First-principles data

* Hf2SnS5Te (P3m1): r²SCAN+D3(BJ) cell parameter a 3.688 Å, c 18.22 Å
* Ruddlesden–Popper antiperovskite Li7O2Br3: GGA-PBEsol cell parameter a 3.914 Å, c 21.39 Å, calculated density 3.247 g/cc, average nearest-neighbor distance 2.140 Å [measured: a = 4.035, c = 21.61 Å (diffraction)]
* BaTiSn2O6 (P4mm): GGA-PBEsol cell parameter a 4.006 Å, c 8.178 Å, calculated density 6.561 g/cc, average nearest-neighbor distance 2.103 Å, average bond length from Ba to its 12 closest atoms 2.842 Å
* orthorhombic perovskite samarium orthoferrite: rev-vdW-DF2 cell parameter a 5.666 Å, cell length b 7.662 Å, c 5.354 Å [measured: a = 5.595, b = 7.707, c = 5.399 Å (powder XRD, on the paper's own axes)]
* diaspore (aluminium oxyhydroxide) (Pnma): BLYP cell parameter a 9.592 Å, cell length b 2.894 Å, c 4.497 Å [measured: a = 9.421, b = 2.845, c = 4.401 Å (diffraction, on the paper's own axes)]
* SbSBr (Pnma): HSE06 cell parameter a 8.611 Å, cell length b 3.960 Å, c 10.231 Å [measured: a = 8.26, b = 3.97, c = 9.79 Å (diffraction, on the paper's own axes)]
* Cs2In2(Te4O10)(TeO3)2 (P-1): optB88-vdW cell parameter a 5.855 Å, cell length b 7.768 Å, c 11.315 Å, interaxial angle alpha 79.83 deg, unit-cell angle β 89.34 deg, lattice angle γ 68.73 deg
* scheelite lutetium orthovanadate: r²SCAN cell parameter a 4.970 Å, c 10.99 Å, calculated density 7.093 g/cc, average nearest-neighbor distance 1.820 Å, average bond length from Lu to its 8 closest atoms 2.319 Å [measured: LuVO4 (zircon type, I41/amd): density 6.23 g/cm³]
* chromium(II) orthosilicate (Fddd): r²SCANh cell parameter a 5.674 Å, cell length b 9.669 Å, c 11.128 Å [measured: a = 5.7, b = 9.585, c = 11.165 Å (diffraction, on the paper's own axes)]
* TiNb3B4 (Pmm2): r²SCAN cell parameter a 3.137 Å, cell length b 3.282 Å, c 8.706 Å, calculated density 6.853 g/cc, average nearest-neighbor distance 2.129 Å
* titanium monosilicide (Cmmm), +0.5% axial strain in the [001] direction: r²SCAN cell parameter a 3.648 Å, cell length b 4.127 Å, c 3.824 Å, calculated density 4.381 g/cc, average nearest-neighbor distance 2.643 Å, smallest first-neighbour distance of silicon 2.643 Å [measured: unstrained TiSi (Pnma): density 4.32 g/cm³ (X-ray)]
* Pa3P4 (I-43d): r²SCAN cell parameter a 8.292 Å [measured: a = 8.242 Å (diffraction)]
* Ba2SrAs2 (P-3m1), -0.75% biaxial strain in the (0001) plane: HSE06 cell parameter a 5.412 Å, c 7.159 Å, calculated density 4.682 g/cc, average nearest-neighbor distance 3.256 Å, smallest first-neighbour distance of arsenic 3.206 Å, first-shell As bond distance (max.) 3.674 Å